Nb2Mo (space group Cmcm, #63) | r2SCAN (remark: without LO-TO splitting) | highest optical phonon frequency at Γ 253 cm-1
GeO2 (space group Ama2, #40) | r2SCAN (remark: without LO-TO splitting) | highest optical phonon frequency at Γ 957 cm-1 [experiment: GeO2 (rutile-type, P42/mnm): highest zone-centre phonon = 873 cm⁻¹ (300 K, micro-Raman spectroscopy)]
CaBiVO5 (space group Pbca, #61) | r2SCAN (remark: without LO-TO splitting) | highest optical phonon frequency at Γ 944 cm-1
Zn4CoO5 (space group P3m1) | r2SCAN+U (remark: without LO-TO splitting) | highest optical phonon frequency at Γ 567 cm-1
Zr3S3Se2Te (space group P3m1) | r2SCAN+rVV10 (remark: without LO-TO splitting) | highest optical phonon frequency at Γ 329 cm-1
W2IrCo (space group Pmmm, #47) | PET-OMat-S (machine-learned potential) (remark: without LO-TO splitting) | highest optical phonon frequency at Γ 229 cm-1
MgZrPd (space group P-62m, #189) | PBEsol (remark: without LO-TO splitting) | highest optical phonon frequency at Γ 321 cm-1
Cu2O (space group Cmcm) | r2SCAN (remark: without LO-TO splitting) | highest optical phonon frequency at Γ 671 cm-1 [experiment: Cu2O (cuprite, Pn-3m): highest zone-centre phonon = 605 cm⁻¹ (single crystal, infrared reflectance with Kramers-Kronig transformation)]
MgCdS2 (space group P-4m2, #115) | r2SCAN (remark: without LO-TO splitting) | highest optical phonon frequency at Γ 371 cm-1
Y2BiO2 (space group I4/mmm, #139), +2.4% biaxial strain in the (100) plane | rev-vdW-DF2 (remark: without LO-TO splitting) | highest optical phonon frequency at Γ 513 cm-1
ZnBi2F12 (space group P-1, #2) | SevenNet-0+D3(BJ) (machine-learned potential) (remark: without LO-TO splitting) | highest optical phonon frequency at Γ 532 cm-1
ScAgF4 (space group P4/mmm, #123) | SevenNet-0 (machine-learned potential) (remark: without LO-TO splitting) | highest optical phonon frequency at Γ 439 cm-1